DFT results

| Formula | Symmetry | Case | experiment | Functional | Remark | Result |
|---|---|---|---|---|---|---|
| Fe3(P2O7)2 | P2_1/c | - | - | hybrid DFT (HSE06) | - | calculated smallest direct band-gap energy E_g,dir 1.51 eV |
| rock-salt BaS | Fm-3m | after r2SCAN+rVV10 structural relaxation | smallest direct gap 3.94 eV (NaCl type, single crystal, 2 K, direct gap at X point) | r²SCAN0 | - | calculated smallest direct band-gap energy E_g,dir 4.15 eV |
| sodium hafnium arsenide (Na5HfAs3) | P2_1/c | - | - | hybrid DFT (HSE06) | - | calculated smallest direct band-gap energy E_g,dir 1.61 eV; calculated E_g (with SOC) 1.57 eV; calculated E_g^dir (with SOC) 1.61 eV |
| Na3VOS3 | Cmc2_1 | - | - | hybrid DFT (HSE06) | - | calculated smallest direct band-gap energy E_g,dir 2.97 eV; calculated E_g (with SOC) 2.87 eV |
| tellurobismuthite (Bi2Te3) | - | after r2SCAN+rVV10 structural relaxation | smallest direct gap 0.18 eV | LC-ωPBE | - | calculated smallest direct band-gap energy E_g,dir 4.45 eV |
| erbium uranium oxide (Er2UO6) | Immm | - | - | hybrid DFT (HSE06) | 4f levels left out | calculated smallest direct band-gap energy E_g,dir 3.14 eV; calculated E_g (with SOC) 2.92 eV; calculated E_g^dir (with SOC) 3.03 eV |
| AgAsSe2 | R-3m | on the r2SCAN structure | AgAsSe2 (rocksalt (B1), Fm-3m): band gap 0.9 eV | r²SCANh | - | calculated smallest direct band-gap energy E_g,dir 1.30 eV |
| KScGe2Cl8 | P-1 | - | - | hybrid DFT (HSE06) | - | calculated smallest direct band-gap energy E_g,dir 4.37 eV; calculated E_g (with SOC) 4.20 eV |
| C7H4Ag2O6S | P-1 | - | - | r²SCAN+rVV10 | - | calculated smallest direct band-gap energy E_g,dir 3.10 eV |
| CrSnGeO6 | P4_2nm | - | - | hybrid DFT (HSE06) | - | calculated smallest direct band-gap energy E_g,dir 2.01 eV; calculated E_g (with SOC) 2.01 eV |
| magnesium cobalt tin oxide (MgCoSnO4) | Imma | - | - | hybrid DFT (HSE06) | - | calculated smallest direct band-gap energy E_g,dir 3.11 eV |
| β-GaS | - | - | smallest direct gap 3.05 eV, band gap 2.53 eV (beta polytype, hexagonal, 300 K, photomodulated reflectance) | GW (G0W0@r²SCAN) | - | calculated smallest direct band-gap energy E_g,dir 3.13 eV; Z_VBM 0.78; renormalisation factor Z at the conduction-band minimum 0.80; calculated E_g (with SOC) 2.76 eV; calculated E_g^dir (with SOC) 3.13 eV |
| braggite (PdPt3S4) | - | - | - | hybrid DFT (HSE06) | - | calculated smallest direct band-gap energy E_g,dir 1.32 eV; calculated E_g (with SOC) 1.15 eV; calculated E_g^dir (with SOC) 1.16 eV |
| rubidium lithium niobium sulfide (Rb2LiNbS4) | P-1 | - | - | hybrid DFT (HSE06) | - | calculated smallest direct band-gap energy E_g,dir 3.30 eV; calculated E_g (with SOC) 3.25 eV |
| AlC3NH8Cl2 | P-1 | - | - | r²SCAN+rVV10 | - | calculated smallest direct band-gap energy E_g,dir 6.25 eV |
| triclinic WO3 | - | - | band gap 2.6 eV (δ (triclinic), before transition to ε phase near -40 C) | GW (G0W0@r²SCAN) | - | calculated smallest direct band-gap energy E_g,dir 3.21 eV; Z_VBM 0.73; renormalisation factor Z at the conduction-band minimum 0.79; calculated E_g (with SOC) 3.16 eV; calculated E_g^dir (with SOC) 3.16 eV |
| titanium niobium oxide (TiNbO4) | I4_1md | - | - | r²SCAN+U | - | calculated smallest direct band-gap energy E_g,dir 0.73 eV |
| ZnPd(NH3)4(C2O4)2·4H2O | I222 | - | - | hybrid DFT (HSE06) | - | calculated smallest direct band-gap energy E_g,dir 5.12 eV; calculated E_g (with SOC) 5.02 eV |
| Li2Ca2MgSn2Te6 | R-3m | - | - | DFT (r2SCAN) | - | calculated smallest direct band-gap energy E_g,dir 1.30 eV |
| copper zinc oxide (Cu5ZnO8) | F-43m | - | - | hybrid DFT (HSE06) | - | calculated smallest direct band-gap energy E_g,dir 2.26 eV |
| cadmium oxide (CdO) | Pm-3n | - | CdO (Fm-3m): smallest direct gap 2.2 eV; CdO (rocksalt, Fm-3m): band gap 0.84 eV (300 K, indirect) | hybrid DFT (HSE06) | - | calculated smallest direct band-gap energy E_g,dir 1.56 eV; calculated E_g (with SOC) 1.54 eV |
| SrTiSi2O7 | Cmcm | - | - | DFT (r2SCAN) | - | calculated smallest direct band-gap energy E_g,dir 4.32 eV |
| C6H16CdN2O11 | C2/c | - | - | hybrid DFT (HSE06) | - | calculated smallest direct band-gap energy E_g,dir 5.33 eV; calculated E_g (with SOC) 5.30 eV |
| CsTiO(AsO4) | Pna21 | - | density 4.511 g/cm³ (single crystal) | hybrid DFT (HSE06) | - | calculated smallest direct band-gap energy E_g,dir 4.96 eV; D_calc 4.48 g cm⁻³; E_hull (compound itself excluded from the hull) -32 meV per atom |